DFT results

half-Heusler TiPtGe [F-43m], +1.5% uniaxial strain along [110] by mBEEF -> calculated minimum direct energy gap 1.897 eV
GeO4Pb2 [Pmc21] by HSE06 -> calculated minimum direct energy gap 1.083 eV
AlCl6Ir [C2/m] by HSE06 -> calculated minimum direct energy gap 3.709 eV
beta-NaFeO2-type MgN2Si, uniaxially strained by -0.8% along [001] by HSE06 -> calculated minimum direct energy gap 6.096 eV, harmonic average of the effective mass of holes over crystal directions 1.307 mₑ, E_strained − E_unstrained 0.661 meV/atom, uniaxial stress (+ tensile, − compressive) -2.367 GPa; vs expt.: MgN2Si (Pna21): smallest direct gap 6.35 eV (film, optical transmittance)
GeO6Sn2Zn3 [P4mm] by LDA -> calculated minimum direct energy gap 1.957 eV
Pt2S4Se2Sn [P3m1] by DD-PBE0 -> calculated minimum direct energy gap 1.386 eV
BrLuO, free-standing 2D crystal, 2L, parallel, top-layer Br over bottom-layer Lu by vdW-DF-C09 -> calculated minimum direct energy gap 4.038 eV
C3H6MoN2O6 [P21/m], at 4.5 GPa by DD-RSH-CAM -> calculated minimum direct energy gap 5.402 eV
YbIn2O4 [C2/m], +1.5% shear strain between [0001] and [1-100] by HSE06 (remark: 4f levels left out) -> calculated minimum direct energy gap 1.937 eV
antiperovskite BiCa3N [Pm-3m], at 1 GPa by WC -> calculated minimum direct energy gap 0.303 eV
CdTe6Zn5 [P-4m2] by PBEsol -> calculated minimum direct energy gap 1.074 eV
ordered Pb2SnS1.5Te1.5 [P3m1] by GW (G0W0 from HSE06) -> calculated minimum direct energy gap 0.631 eV
AuCNO [P21/m], same cell size and shape as AgNCO by DSH -> calculated minimum direct energy gap 5.216 eV
Bi2O9Si3 [P63/m], -0.75% (10-10) biaxial strain by PBEsol -> calculated minimum direct energy gap 3.447 eV
BaCaO4Sn [Cmc21] by HSE06 -> calculated minimum direct energy gap 4.498 eV
CuGa3Sb2Se2 [P-4m2] by HSE06 -> calculated minimum direct energy gap 0.337 eV, harmonic average of the effective mass of holes over crystal directions 0.104 mₑ, GH 31.65 GPa, Hill Young's modulus EH 80.23 GPa, single-crystal elastic constant C11 110.5 GPa, single-crystal elastic constant C12 22.27 GPa
ordered In0.6Ga0.4As [C2], +1.2% (100) biaxial strain by r2SCANh -> calculated minimum direct energy gap 0.659 eV
ordered PbS0.25Se0.75 [P4/mmm] by HSEsol -> calculated minimum direct energy gap 0.597 eV
AlFN [C2/m], same cell size and shape as InNF by LDA -> calculated minimum direct energy gap 0.736 eV
CsRbAu2Te2Se4 [C2], -0.5% uniaxial strain along [100] by PBEsol -> calculated minimum direct energy gap 0.887 eV
SrCaSi [F-43m] by GW (G0W0 from r2SCAN) -> calculated minimum direct energy gap 1.063 eV
Ba2GaO3Br [P4/nmm], at 9 GPa by HSE06 -> calculated minimum direct energy gap 3.911 eV
chalcopyrite CuGaS2 [I-42d], uniaxially strained by -0.75% along [100] by evGW@r2SCAN -> calculated minimum direct energy gap 2.099 eV; vs expt.: unstrained CuGaS2 (chalcopyrite, I-42d): band gap 2.4 eV (direct)
AgAsLi2S4 [I-42m] by HSE06 -> calculated minimum direct energy gap 2.960 eV